formula, space group, case, experiment, functional, remark, result
Mg3Au4Zn, P4/mmm, "(110) surface, 6.9 Å film", -, r2SCAN+SOC, doubtful: it includes the strain energy of another functional's geometry, E_surf 0.89 J/m²
largely disordered Y3Mo on amorphous ZrO2 with 4.5 O/nm² between them, -, -, -, r2SCAN with HSE06 band edges, a learned potential made the glass; doubtful, Schottky barrier Φ_p 4.427 eV
Ba2Zn3Ga4Al, P-4m2, -, -, r2SCAN, -, shear modulus of elasticity 36.6 GPa; elastic modulus 89.5 GPa; Poisson's ratio ν 0.22; ρ_calc 5.86 g/cc; bulk modulus of elasticity 54.1 GPa; universal anisotropy index (5G_V/G_R + K_V/K_R − 6) 0.57
Se₂Ti₆Zn, P6̄2m, -, -, r2SCAN, -, formation energy per atom -0.64 eV/atom
F₆MgRbRh, Imma, -, -, r2SCAN, -, formation energy per atom -2.80 eV/atom
U4Al7Si5, I4/mmm, -, -, r2SCAN, -, imaginary part of the interband dielectric function at 3 eV 17; imaginary part of the interband dielectric function at 5 eV 10
AgCl₈Cu₂Ir, P1̄, -, -, r2SCAN+U, -, V_zz(Ag) 2.97 ×10²¹ V/m²; V_zz(Cu) -4.16 ×10²¹ V/m²; absolute value of eQV_zz/h at the copper nucleus 22.1 MHz; highest Cu NQR frequency 11.3 MHz
Hg₂I₂Sb, P1̄, -, -, HSE06+D3(BJ), -, conduction-band effective mass 0.32 m0
Mn2Co8Ir10B, P63/mmc, -, -, r2SCAN, -, calculated energy gap 0.00 eV
S₂Zr, P6₃mc, -, "S2Zr (P-3m1): bulk modulus = 32.7 GPa (powder, synchrotron XRD without pressure medium); S2Zr (hexagonal, P-3m1): density = 3.82 g/cm³ (298 K)", r2SCAN+rVV10, -, shear modulus of elasticity 22.2 GPa; elastic modulus 55.3 GPa; Poisson's ratio ν 0.25; ρ_calc 3.72 g/cc; bulk modulus of elasticity 27.9 GPa; universal anisotropy index (5G_V/G_R + K_V/K_R − 6) 7.9
CuHf₄Si₄, C2/m, -, -, r2SCAN, -, net spin moment 0.00 μ_B/atom
In3Te2Se2, P-3m1, -, -, r2SCAN+rVV10, -, area-weighted mean surface energy from the Wulff construction 0.238 J/m²; surface area fraction of the dominant form on the equilibrium crystal shape 59 %; equilibrium morphology flatness 2.94; elongation of the Wulff shape 1; Wulff crystal sphericity 0.75; 5 nm particle formation energy -0.441 eV/atom
CuLuO₂, R3̄m, n-type carriers, -, HSE06 with spin–orbit coupling, -, max. power factor/τ (T = 300 K) 14 ×10¹⁰ W/(m K² s); max. power factor/τ (T = 600 K) 41 ×10¹⁰ W/(m K² s); max. power factor/τ (T = 900 K) 71 ×10¹⁰ W/(m K² s)
Co₃GeTa₂, P6₃/mmc, -, -, r2SCAN, -, net spin moment 0.00 μ_B/atom
TlInCl2, P4mm, -, -, r2SCAN with spin–orbit coupling, -, spin-orbit-induced spin splitting in the valence band 23 meV; conduction-band spin splitting 310 meV
Li₄NbO₁₂Ta₃, R3, "Vac_Li migration, ion charge: 1, path: the easiest", -, r2SCAN on a learned potential's paths, -, migration energy 1.30 eV